Simulation summary

## germanium-arsenic-tellurium glass (11 at.% Ge, 30 at.% As and 59 at.% Te)
r2SCAN+rVV10 results
remark: a learned potential made the glass
density ρ: 5.33 g/cc

## orthorhombic La2BiInO7 (Imma), mobile holes (h⁺)
HSE06 + SOC results
maximum PF/τ at 300 K: 6.0 ×10¹⁰ W/(m K² s)
maximum PF/τ at 600 K: 14 ×10¹⁰ W/(m K² s)
maximum PF/τ at 900 K: 18 ×10¹⁰ W/(m K² s)

## Ca2BiF (P21/c), F on Bi's site, in the growth that favours it most
r2SCAN+rVV10 with HSE06 band edges results
remark: further charges may be stable
ΔH_f (E_F = E_VBM + E_g/2): 1.33 eV

## tetragonal CaMgZnGa2 (I-4m2)
r²SCAN results
electric field gradient V_zz at Ca: 1.41 ×10²¹ V/m²
η_Q(Ca): 0.00
abs(C_Q) for Ca: 1.39 MHz
max. NQR freq. (Ca): 0.297 MHz
electric field gradient V_zz at Mg: -0.72 ×10²¹ V/m²
η_Q(Mg): 0.00

## NaNi(SO4)F (C2/c)
r2SCAN+U results
electric field gradient V_zz at F: 10.3 ×10²¹ V/m²
η_Q(F): 0.45

## monoclinic TiSnO4 (Cm), O vacancy defect (Vac_O), site 2a at 0.12 0 0.78
DD-RSH-CAM results
remark: further charges may be stable
E(+2/+1) - E_VBM: 3.53 eV

## tetragonal K3(SeO4)F (I4/mcm)
r²SCAN results
CBM effective mass: 0.67 m0

## tetragonal CsAl(NH2)4 (P4/n), (1 0 0) surface, outermost layer H, subsurface NH, from the bulk band edges
r2SCAN+rVV10 results
VBM depth below vacuum: 4.34 eV

## β-CsSnI3, (1 1 0) surface, outermost layer half a layer of Sn2I2, subsurface I, from the bulk band edges
r2SCAN+rVV10 results
VBM depth below vacuum: 4.34 eV
measured: CsSnI3 (Pnma): surface ionisation energy = 5.63 eV (powder, He I UPS after Ar sputtering)

## Zn7S5Te2 (Cm), neutral S interstitial, 28-atom cell, from the pure elements
HSE results
remark: doubtful: it includes the strain energy of another functional's geometry
formation energy: 2.02 eV

## ErPdIn (P-62m)
r²SCAN results
elastic stiffness C11: 142 GPa
elastic stiffness C12: 85.5 GPa
elastic stiffness C13: 83.7 GPa
elastic stiffness C33: 114 GPa
elastic stiffness C44: 46.8 GPa

## orthorhombic Li2AgBrCl2 (Cmc2_1)
r2SCAN + SOC results
spin splitting of the valence band: 8 meV
conduction-band spin splitting Δ_c: 0.00 meV

## double perovskite Sr2CaTeO6
r2SCAN+rVV10 results
G-modulus: 66 GPa
Young's modulus of elasticity: 168 GPa

## tetragonal Ba2Pt (P4_2/mnm)
r²SCAN results
spectral extent of optical hyperbolicity: 0.00 eV
average interband ε₂ between 800 and 2500 nm: 21

## orthorhombic In2Al2B3N7 (Imm2)
SevenNet-0 (machine-learned potential) results
ΔH_f: -0.51 eV/atom

## monoclinic Na2Ni3(PO4)2(OH)2 (C2/m)
r2SCAN+U results
phonon free energy at 50 K: 104 meV per atom
phonon free energy at 100 K: 103 meV per atom
phonon free energy at 200 K: 94 meV per atom
phonon free energy at 298 K: 80 meV per atom
phonon free energy at 600 K: 5 meV per atom
phonon free energy at 1000 K: -146 meV per atom

## Cu3GeBr2F6 (C2/m)
HSE results
max. abs. magnetic moment per Cu atom (within atomic spheres): 0.65 Bohr magnetons

## monoclinic K3Na3CuBr8 (C2/m)
r2SCAN+rVV10 shifted to the HSE06 gap results
n (λ = 589 nm, E nearly ⊥ ab): 1.76
refractive index n_b at 589 nm: 1.77
index of refraction at 8° to the a-axis for a wavelength of 589 nm: 1.80

## hexagonal YNiP (P-6m2)
r²SCAN results
ε_2^inter(3 eV): 4.9
ε_2^inter(5 eV): 9.0

## NbW2MoB4 (Amm2)
r²SCAN results
reflectance at 450 nm: 51 %
reflectance at 550 nm: 52 %
reflectance at 633 nm: 56 %
reflectance at 650 nm: 59 %

## triclinic C14H28N2O12Zn (P-1)
r2SCAN+rVV10 results
elastic stiffness C44: 26.9 GPa
elastic stiffness C55: 8.3 GPa
elastic stiffness C66: 5.5 GPa
elastic stiffness C14: -5.2 GPa
elastic stiffness C15: 2.0 GPa
elastic stiffness C16: 1.7 GPa

## Li2FeSi4O10 (P-1)
r2SCAN+U results
average spin moment m_s per Fe site including the moments it induces: 4 Bohr magnetons

## trigonal ordered In0.5Al0.5BP2 (P3m1)
r²SCAN results
ΔH_f: -0.11 eV/atom

## tetragonal TmAu2 (I4/mmm), (0 0 1) surface, outermost layer Au, subsurface Tm
r²SCAN results
Δz of surface Au (positive away from the slab center): -0.01 Å